Calculated properties

Crystal, Space group, System, Method, Remark, Result, observed
stannite Ag2GeS4Zn, -, -, r2SCAN-L, doubtful: it includes the strain energy of another functional's geometry, E_form -0.45 eV/atom, "Ag2GeS4Zn (phase not stated): formation enthalpy -448.9 kJ/mol, or -0.5816 eV/atom (298.15 K, from equilibrium with GeS, Ge and ZnS, extrapolated from about 500 K, EMF of galvanic cells)"
Ge2TaW2Zr, "P4mm, no. 99", -, PET-OMat-S (machine-learned potential), -, frequency of the lowest Γ-point optical mode (negative values denote imaginary frequencies) 76.43 cm-1, -
AgLa4Ni3, "Pmm2, no. 25", -, r²SCAN, -, "free-carrier plasma frequency 3.58 eV; v_F,rms 3.80 ×10⁵ m/s; ρ_0 × λ 15.6 ×10⁻¹⁶ Ω m²; minimum plasma frequency 3.19 eV; largest principal plasma frequency 3.83 eV; ρλ product along the best axis 13.0 ×10⁻¹⁶ Ω m²", -
Sc3Th5, "P4/mmm, no. 123", -, r²SCAN, -, E_form 0.05 eV/atom, -
HfSe6Te2Zr3, "P3m1, no. 156", -, rVV10, -, volume per atom 27.3 Å^3/atom, -
Li2BeBr4, I-42m, -, r2SCAN+rVV10, -, effective mass of holes in the a–b plane 1.9 m0; hole mass parallel to the c-axis 1.1 m0, -
O, C2/m, at 4.5 GPa, rev-vdW-DF2, doubtful, hole effective mass (harmonic mean over directions) 1.190 m0, -
BaHNSr, "P63mc, no. 186", on the lattice of BaCaNH, HSE06+BSE, -, binding energy E_b of the lowest-energy direct exciton 0.415 eV, -
Sb2O3, P-421c, -, MS2, -, volume per atom 16.1 Å^3/atom, Sb2O3 (Fd-3m): volume 17.17 Å³/atom (diffraction)
potassium triborate (KB3O5), "P21/c, no. 14", -, PBE0, -, computed smallest direct gap 7.70 eV, -
Br3EuSbYb2, "P4/mmm, no. 123", -, r2SCAN+rVV10, -, partial DOS of Br 4p states at E_F per eV and Br atom 0.001, -
Pd2Ta3, "I4/mmm, no. 139", -, EAM (force field), -, frequency of the lowest Γ-point optical mode (negative values denote imaginary frequencies) 88.10 cm-1, -
SrMnO4, P21/c, -, r2SCAN+U, -, magnetic ordering (Curie) temperature 18 K; magnetic transition temperature from mean-field theory (MFT) 28 K; asymptotic Curie temperature 28 K; magnon energy bandwidth 23 meV; spin stiffness D 44 meV Å²; magnetic exchange stiffness (A_ex) 0.21 pJ/m, -
ordered Ba0.25Ca0.75S, "Cmmm, no. 65", -, PBEsol, -, E_form -2.15 eV/atom, -
TaN(10-10) (P-6m2) deposited on Ba2SnO4(001), -, -, r2SCAN+rVV10, -, minimum distance across the interface d_min 2.40 Å; interface dipole Δ 3.64 eV, -
ordered Sn0.5Ge0.5O2, "I41md, no. 109", electrons, r2SCAN with spin–orbit coupling, -, Seebeck coefficient at 900 K and a carrier concentration of 1e+18 cm⁻³ -453 μV/K; Seebeck coefficient at 900 K and a carrier concentration of 1e+19 cm⁻³ -259 μV/K; Seebeck coefficient at 900 K and a carrier concentration of 1e+20 cm⁻³ -99 μV/K, -
H5InK2, "P4/mmm, no. 123", -, PET-OMAD-S (machine-learned potential), -, volume per atom 17.2 Å^3/atom, -
AgCu5, "Cmmm, no. 65", -, HISS, -, DOS near E_F (about ±0.4 eV) 0.219 states/eV per atom, -
amorphous GeTeS (atomic ratio Ge:Te:S = 5:52:43), -, -, r2SCAN+rVV10, a learned potential made the glass; its conductivities tend to be high, 300 K min. thermal conductivity (Cahill-Pohl) 0.26 W/m·K; Cahill-Pohl minimum thermal conductivity at high temperature 0.26 W/m·K; v_L 2.25 km/s; transverse sound velocity v_t 1.21 km/s, -
P2Ru2SSe, "P-1, no. 2", P-1 order with 64% unlike pairs, PBEsol, -, E_form -0.60 eV/atom, -
AlPt3, "Pm-3m, no. 221", -2.4% biaxial strain in the (001) plane, MEAM (force field), -, energy difference ΔE with respect to the unstrained lattice 16.28 meV atom⁻¹; average in-plane stress (tensile positive) -7.971 GPa, -
Ba2GaO6U, "Fm-3m, no. 225", -, r2SCAN+U, -, V_zz(Ba) 0.00 ×10²¹ V/m²; V_zz(Ga) 0.008 ×10²¹ V/m²; electric field gradient asymmetry η at the gallium nucleus 0.00; magnitude of the Ga quadrupole coupling constant 0.032 MHz; highest NQR transition frequency for Ga 0.016 MHz; V_zz(O) 3.41 ×10²¹ V/m², -
ZnTiF6·6H2O, "R-3, no. 148", -, r2SCAN+rVV10, -, E_form -1.78 eV/atom, -
HfSiS(001) deposited on ScSe(100), -, -, r2SCAN+rVV10, -, W_sep 0.68 J m⁻²; minimum distance across the interface d_min 2.56 Å; contact potential difference Φ(HfSiS) − Φ(ScSe) 1.71 eV, -
Ag2Ba2Te3, "C2/m, no. 12", -, r2SCAN+rVV10, -, single-crystal elastic constant C46 -0.1 GPa, -
Ti2Ta2C3N, P3m1, -, "a learned potential, on a structure that the potential relaxed and DFT didn't", -, "mean atomic volume of the structure optimised with a machine-learned potential and not with DFT 10.35 Å^3/atom; formation energy from a machine-learning potential on its own relaxed structure without DFT relaxation -1.013 eV/atom; MLIP energy above competing phases (MLIP-relaxed structure, no DFT relaxation) 76 meV atom⁻¹", -
CsSe4Y, "P4/nbm, no. 125", -, r2SCAN+rVV10, -, effective mass of electrons in the (001) plane 0.36 m0; electron effective mass m_e* along the c direction 2.7 m0, -
FeNi2O6Os, "R3, no. 146", -, r2SCAN+U, -, E_form -1.34 eV/atom, -
CoTa8, "I4/mmm, no. 139", -, EAM (force field), -, compression modulus 175 GPa, -
ordered Cs0.5K1.5S, "P-4m2, no. 115", -, r²SCAN, -, electron effective mass 0.37 m0, -
trivanadium tetrasulfide (V3S4), "P63/m, no. 176", -, r²SCAN, -, ∂P_a/∂T at constant strain at 300 K 1.9 MPa/K; ∂P_b/∂T at constant strain at 300 K 1.9 MPa/K; thermal pressure coefficient along the c axis at 300 K 2.2 MPa/K, -
Ca3GaPt8, "R3m, no. 160", -, r²SCAN, -, partial DOS of Ca 3d states at E_F per eV and Ca atom 0.16; partial DOS of Pt 5d states at E_F per eV and Pt atom 0.41; partial DOS of Ga 4s states at E_F per eV and Ga atom 0.025; partial DOS of Ga 4p states at E_F per eV and Ga atom 0.37, -